Computed values

When ZrAuIn in P6<sub>3</sub>/mmc, #194 is calculated with hybrid DFT (HSE06) (remark: doubtful: it includes the strain energy of another functional's geometry), the heat of formation is -0.48 eV atom⁻¹. When Co<sub>2</sub>UN<sub>2</sub> in Cmcm, #63 is calculated with DFT (r2SCAN), the heat of formation is -0.79 eV atom⁻¹. When Gd<sub>2</sub>YNiPt<sub>2</sub>Sn<sub>3</sub> in Amm2, #38 is calculated with DFT (r2SCAN), the heat of formation is -1.01 eV atom⁻¹. When SrPdZnAs<sub>2</sub> in I-4m2, #119 is calculated with hybrid DFT (HSE06) (remark: doubtful: it includes the strain energy of another functional's geometry), the heat of formation is -0.74 eV atom⁻¹. We ran DFT (r2SCAN) on Ba<sub>2</sub>PtO<sub>3</sub> in Immm, #71 and found that its heat of formation is -2.18 eV atom⁻¹. We ran DFT-PBEsol on TiNi<sub>4</sub> in R-3m, #166 and found that its heat of formation is -0.01 eV atom⁻¹. We ran r²SCAN+rVV10 on C4H6CuN3 in I-42d and found that its heat of formation is -0.07 eV atom⁻¹. When Ti2TaAg in P4/mmm is calculated with DFT (r2SCAN), the heat of formation is 0.03 eV atom⁻¹. When KLiCu<sub>2</sub>Br<sub>4</sub> in I222, #23 is calculated with hybrid DFT (HSE06), the heat of formation is -1.17 eV atom⁻¹. When CO<sub>2</sub> (carbon dioxide) in P4<sub>2</sub>/mnm, #136 is calculated with r²SCAN+D3(BJ), the heat of formation is -1.40 eV atom⁻¹. We ran DFT (LDA) on CoGa<sub>2</sub>S<sub>4</sub> (cobalt thiogallate) in P-3m1, #164 (remark: doubtful: it includes the strain energy of another functional's geometry) and found that its heat of formation is -0.67 eV atom⁻¹. We ran DFT (r2SCAN) on Pd<sub>2</sub>MoO<sub>6</sub> in P4<sub>2</sub>/mnm, #136 and found that its heat of formation is -1.11 eV atom⁻¹. When Zr<sub>3</sub>Pd<sub>4</sub>P<sub>4</sub> in I-42m, #121 is calculated with hybrid DFT (HSE06) (remark: doubtful: it includes the strain energy of another functional's geometry), the heat of formation is -1.00 eV atom⁻¹. When Ag<sub>6</sub>CrF<sub>12</sub> in R-3, #148 is calculated with DFT (r2SCAN), the heat of formation is -1.69 eV atom⁻¹. When BaAgP in P6<sub>3</sub>/mmc, #194 is calculated with hybrid DFT (HSE06) (remark: doubtful: it includes the strain energy of another functional's geometry), the heat of formation is -0.84 eV atom⁻¹. We ran DFT (r2SCAN) on WAlSe<sub>4</sub> in C2/m, #12 and found that its heat of formation is -0.53 eV atom⁻¹. When a random alloy of SnO1.738S0.262 in P42/mnm is calculated with DFT (r2SCAN), the heat of formation is -1.53 eV atom⁻¹. When AgCuAl<sub>2</sub>S<sub>4</sub> in I-42m, #121 is calculated with DFT (r2SCAN), the heat of formation is -0.90 eV atom⁻¹. When Pb<sub>3</sub>WO<sub>6</sub> in P2<sub>1</sub>/c, #14 is calculated with r²SCAN+rVV10, the heat of formation is -1.75 eV atom⁻¹. We ran r²SCAN+rVV10 on Ba<sub>3</sub>Sb in P2<sub>1</sub>/m, #11 and found that its heat of formation is -0.74 eV atom⁻¹. When KGa<sub>3</sub>Al<sub>2</sub>SnP<sub>6</sub> in P3m1, #156 is calculated with hybrid DFT (HSE06), the heat of formation is -0.53 eV atom⁻¹. We ran hybrid DFT (HSE06) on GaAl<sub>7</sub>N<sub>8</sub> in Cm, #8 and found that its heat of formation is -1.39 eV atom⁻¹. We ran r²SCAN+rVV10 on Hg3ZrSe2Cl6 in P21/c and found that its heat of formation is -1.28 eV atom⁻¹. We ran BEEF-vdW on rock-salt rubidium chloride in Fm-3m, #225 and found that its heat of formation is -2.13 eV atom⁻¹. As measured, RbCl (Fm-3m) has a formation enthalpy of -430.5 kJ/mol, or -2.231 eV/atom (298 K, thermochemical table).